Calculated properties

| Compound | Symmetry | Case | Theory | Remark | Result | lab value |
|---|---|---|---|---|---|---|
| Ce3CuSnS7 | P63 | - | r2SCAN meta-GGA | - | magnetization 0.13 T | - |
| CsLiO4S | F-43m | - | AM05 | - | electron effective mass m* 0.59 m_e | - |
| Ag6GaZn5 | Cmmm | - | r2SCAN meta-GGA | - | N(E_F) 0.23 per eV per atom | - |
| Y6ScGaN8 | R-3m | neutral H interstitial, 48-atom cell, from the pure elements | HSE06 hybrid DFT | doubtful: it includes the strain energy of another functional's geometry | formation energy E_f 0.53 eV | - |
| In5P3Te3 | Pmm2 | - | r2SCAN+rVV10 | - | CIE 1976 lightness 66; CIELAB a* (+ red, − green) -2; CIE b* -2; CIE 1976 a,b chroma 3 | - |
| Ca5Sn4 | C2/m | - | r2SCAN meta-GGA | - | CIE 1976 lightness 76; CIELAB a* (+ red, − green) -1; CIE b* -1; CIE 1976 a,b chroma 2 | - |
| Al50N50 glass (at.%) | - | V_N, mean over sites | r2SCAN meta-GGA | the same calculation in HSE06 failed its lab check in oxides; a learned potential made the glass | (3+/2+) defect level above the top of the valence band 0.56 eV; (2+/+) defect level above the top of the valence band 0.50 eV; (+/0) defect level above the top of the valence band 2.25 eV; (0/-) defect level above the top of the valence band 2.16 eV; (3+/+) defect level above the top of the valence band 0.53 eV; (+/-) defect level above the top of the valence band 2.20 eV | - |
| β-Al2O5Ti | Cmcm | H_i | r2SCAN with HSE06 band edges | - | number of unpaired electrons per defect of charge +1 0.00; number of unpaired electrons per defect of charge 0 1; number of unpaired electrons per defect of charge -1 0.00 | - |
| a-SiO2/mostly crystalline HfO2 interface with a 75/25 Dy/La mixed-oxide layer | - | - | r2SCAN with HSE06's opening | a learned potential made the glass; 4f levels left out | calculated energy gap of the slab 5.001 eV | - |
| MgSb4Se7 | C2/m | - | HSE06 hybrid DFT | - | calculated minimum vertical gap between the valence and conduction bands 0.73 eV; calculated band gap with SOC 0.58 eV; calculated E_g^dir (with SOC) 0.58 eV | - |
| rhombohedral NaTlO2(10-14)/orthorhombic Cu3PSe4(110) interface | - | - | r2SCAN+rVV10 | - | ideal work of separation 0.41 J m⁻²; shortest interatomic distance across the interface 1.95 angstrom; interface dipole barrier -0.71 eV | - |
| In2Mg3Rh3 | Pmmm | - | r2SCAN meta-GGA | - | width of the hyperbolic region 0.00 eV; interband ε_2 averaged over 800–2500 nm 34 | - |
| Te4Tl5U | C2/m | - | r2SCAN+rVV10 | - | minimum U–Te interatomic distance 3.12 angstrom; minimum Tl–Te interatomic distance 3.19 angstrom; Tl–Tl nearest-neighbor distance 3.37 angstrom | - |
| IrRh2In3 | Cmmm | (010) surface, 19.7 Å film | DFT (PBEsol) | - | electron work function 4.74 eV | - |
| In2Se3Tl2(0001) slab | P-62m | - | r2SCAN+rVV10 | - | surface energy γ 0.32 J m⁻² | - |
| beta-CuPd | - | - | DFT (PBEsol) | - | formation energy from the elements -0.11 eV per atom | formation enthalpy -25.3 kJ/mol, or -0.131 eV/atom |
| SmNbB4 | P6/mmm | (10-13) surface | r2SCAN meta-GGA | - | surface energy γ 2.49 J m⁻² | - |
| CsK2As | Fm-3m | - | a learned potential, at 300 K with vibrations, on a structure that the potential relaxed and DFT didn't | - | volume at 300 K from a machine-learned potential including vibrational effects 35.84 Å³/atom | - |
| cubic InAs(110)/rhombohedral LaAlO3(11-20) stack | - | - | r2SCAN+rVV10 with HSE06 band edges | - | valence band step from LaAlO3 to InAs 2.92 eV; conduction band step from LaAlO3 to InAs -2.03 eV | - |
| V2CoNi | I4/mmm | - | OFR2 | - | V/N 11.4 Å³/atom | - |
| CsLiSe3Th | Cmcm | - | r2SCAN+rVV10 shifted to the HSE06 gap | - | static refractive index n(0) 2.27; high-frequency dielectric constant 5.14; refractive index n (λ = 589 nm) 2.41; Δn (long-wavelength limit) 0.166; birefringence at a wavelength of 589 nm 0.218; Abbe value 12 | - |
| hexagonal Er(0001) on a rhombohedral ZnSnF6(01-12) substrate | - | - | r2SCAN+rVV10 with HSE06 band edges | this method failed a lab check: a barrier's change between two metals on one substrate; 4f levels left out | p-SBH 6.11 eV | - |
| O2Pd(100) slab | Pnnm | O-terminated, with Pd beneath, from the bulk band edges | HSE06 hybrid DFT | - | E_vac − E_VBM 8.49 eV | - |
| LaNi4Rh | Cmmm | - | r2SCAN meta-GGA | - | N(E_F) 0.77 per eV per atom | - |
| Cu3S3TaTe | R3m | - | BEEF-vdW | without LO-TO splitting | top zone-centre optical mode 399 cm-1 | - |
| InxGa1−xAs (x = 0.5)/In0.6875Al0.3125As0.5P0.5 heterostructure, (001) orientation, at the in-plane lattice constant of InP | - | - | HSE06 with spin–orbit coupling | - | conduction band step from In0.5Ga0.5As to In0.6875Al0.3125As0.5P0.5 0.471 eV; valence band step from In0.6875Al0.3125As0.5P0.5 to In0.5Ga0.5As 0.330 eV; calculated band gap of In0.5Ga0.5As 0.652 eV; calculated band gap of In0.6875Al0.3125As0.5P0.5 1.453 eV | - |
| Au5BiZn4 | P4/mmm | - | r2SCAN meta-GGA | - | Fermi-level DOS including spin-orbit effects 0.23 per eV per atom | - |
| GaAl2As3 | P3m1 | +2.4% biaxial strain in the (11-20) plane, other dimensions held | GW (G0W0@PBEsol) | - | calculated minimum direct energy gap 1.431 eV | - |
| IrMgO6Sr3 | R-3c | at 600 K | r2SCAN meta-GGA | - | frequency ω at which the normalized cumulative κ_L reaches 50% 70 cm-1; frequency ω at which the normalized cumulative κ_L reaches 90% 269 cm-1 | - |
| Si-I | - | C_Si-Na_i associate | HSE06 hybrid DFT | - | total magnetisation (charge state +1) 0 Bohr magnetons | - |
| NbRhTa4 | Cmmm | - | r2SCAN meta-GGA | - | Fermi-level DOS projected onto Ta 5d orbitals (per eV per Ta atom) 0.45; Fermi-level DOS projected onto Nb 4d orbitals (per eV per Nb atom) 0.51; Fermi-level DOS projected onto Rh 4d orbitals (per eV per Rh atom) 0.30 | - |
| layered perovskite O4Sr2Ti | - | O 1s XPS peak | HSE06 hybrid DFT | - | binding energy with respect to the top of the valence band 526.18 eV | - |